Calculated properties

crystal & space group & method & predicted lowest Ce³⁺ 4f → 5d excitation energy [eV] \\
\hline
Ca2HfO4 & Pbam & r²SCAN+U ΔSCF, scaled to measurement & 2.87 \\
Cs$_2$AcF$_5$ & Pnma, No. 62 & PBEsol ΔSCF, scaled to measurement & 4.19 \\